Calculations on Na2UTeO7 in Ama2, No. 40 with r2SCAN yield a static dielectric constant of 12.8.
Calculations on monoclinic FeNbO4 in P2/c, No. 13 with r2SCAN (remark: doubtful) yield an electron effective mass of 3.69 m_e.
With optB88-vdW, we obtain for the Pd_Rh defect (site 1 of 2) in RhAl2 in P-62m, No. 189 (11.1% Pd substitution) a density of states within about 0.4 eV of the Fermi level of 0.281 states/eV per atom.
Calculations on RbCo(SeO4)2 in P-1, No. 2 with r2SCAN+U yield an electron density of states mass of 4.5 m_e, an effective density of conduction states at 300 K of 2.4e+20 per cm³, a distance to the next conduction band of its spin of 0.26 eV, a distance to the conduction bottom of the other spin of 2.81 eV, a hole mass of 5.5 m_e and a hole density of states mass of 4.5 m_e.
Calculations on SrLa2Ag6 in P6/mmm, No. 191 with r2SCAN yield a permittivity at 633 nm (ε1) of -8.0 and a permittivity at 633 nm (ε2) of 10.
With r2SCAN+rVV10, we obtain for CeAg2HgCl8 in P2/m, No. 10 a hole mass (along b) of 1.1 m_e, a hole mass (at 14° from [101]) of 7.9 m_e and a hole mass (at 12° from [10−1]) of 18 m_e.
Calculations on KSrNpCl6 in P-31c, No. 163 with r2SCAN+U yield a sizes of spin moments (with spin-orbit coupling, Np) of 3.58 μB and a net spin moment (with spin-orbit coupling) of 3.88 μB per formula unit.
With r2SCAN+rVV10, we obtain for C14H21BrO3 in P2_1, No. 4 a distance to the next valence band of 0.01 eV.
With r2SCAN+rVV10, we obtain for In3SnBi2 in C2/c, No. 15 a unscreened plasma energy of free electrons of 5.06 eV, a least unscreened plasma energy over polarisations of 4.44 eV, a lowest plasmon of 11.94 eV, a plasmonic quality −ε1/ε2 at 633 nm of 0.73, a sunlight absorbed by an opaque piece of 22 % and a daylight through a 10 nm film of 11 %.
With r2SCAN, we obtain for IrTaO4 in I4_1md, No. 109 a field gradient Vzz (Ta) of 11.5 ×10²¹ V/m², a quadrupole coupling size (Ta) of 882 MHz and a highest NQR line (Ta) of 169 MHz.
Calculations on rhombohedral LiTaO3(11-20) covered by hexagonal Sm(0001) with r2SCAN+rVV10 with HSE06 band edges (remark: this method failed a lab check: a barrier's change between two metals on one substrate; 4f levels left out) yield an electron barrier of 0.54 eV and a hole barrier of 4.70 eV.
With r2SCAN, we obtain for the Cl_O–N_O center in wurtzite ZnO a transition level above valence band (+1/0) of 0.27 eV.
With r2SCAN+U, we obtain for Ca2MgFeO6 in C2/m a field gradient Vzz (Ca) of -1.77 ×10²¹ V/m², a field gradient's asymmetry (Ca) of 0.35, a quadrupole coupling size (Ca) of 1.75 MHz, a highest NQR line (Ca) of 0.370 MHz, a field gradient Vzz (Mg) of -0.16 ×10²¹ V/m² and a field gradient's asymmetry (Mg) of 0.56.
With r2SCAN, we obtain for alpha-AlAsO4 a mean phonon frequency (Al) of 473 cm-1, a mean phonon frequency (As) of 339 cm-1 and a mean phonon frequency (O) of 495 cm-1.
With r2SCAN with HSE06 band edges, we obtain for the N_O defect in Ba2CaPd3O6 in Fmmm, No. 69 (16m site (0, 0.12, 0.19), most favorable growth conditions for the defect) a formation energy with Fermi level in mid gap of 2.94 eV.
Calculations on the N_O defect in β-Li3PO4 (Wyck. 4b, frac. coords. 0.21 0.69 0.4) with r2SCAN with HSE06 band edges yield a zero phonon line (electron capture at charge 0) of 4.51 eV, a relaxation energy (electron capture at charge 0) of 1.43 eV, a mean phonon energy (electron capture at charge 0) of 94 meV, a lower bound on the Huang Rhys factor (electron capture at charge 0) of 15.2, a classical barrier to nonradiative capture (electron capture at charge 0) of 1.66 eV and an emission peak if radiative (electron capture at charge 0) of 3.08 eV.
With r2SCAN, we obtain for SrCu6Ga6 in Immm, No. 71 a colour CIELAB (L*) of 86, a colour CIELAB (a*) of -1, a colour CIELAB (b*) of 2 and a colour CIELAB (C*) of 2.
With r2SCAN, we obtain for the inner-shell 1s electrons of F atoms in rhombohedral YOF (reference: LiF, in space group 225) a binding energy shift of 1.48 eV, an initial state part of the shift of 2.66 eV and a screening part of the shift of -1.17 eV.
Calculations on CdTe in P6_422, No. 181 with r2SCAN and r2SCAN+rVV10 yield a largest Pockels coefficient of 1.46 pm/V, a largest n3r of 47.8 pm/V and a largest n3r over the permittivity along the field of 2.66 pm/V.
Calculations on La2SiC in P1 with r2SCAN yield a volume of 24.1 Å³/atom.
With HSE06+SOC, we obtain for electrons in the conduction band of CdBe2Se3 in Fdd2, No. 43 a highest power factor over relaxation time (300 K) of 6.1 ×10¹⁰ W/(m K² s), a highest power factor over relaxation time (600 K) of 19 ×10¹⁰ W/(m K² s) and a highest power factor over relaxation time (900 K) of 33 ×10¹⁰ W/(m K² s).
With r2SCAN with HSE06 band edges, we obtain for the Be_Sn defect in chalcopyrite BeSnP2 (in the growth limit that most favours this defect) (remark: further charges may be stable) a formation energy with Fermi level in mid gap of 0.97 eV.
Calculations on Mn3ZnC in Pm-3m, No. 221 with r2SCAN yield a formation energy of -0.12 eV/atom.
With r2SCAN+rVV10, we obtain for Sr3Ge2As4 in P2_1/c, No. 14 a volume of 27.1 Å³/atom. When it is measured, the volume is 27.21 Å³/atom (diffraction).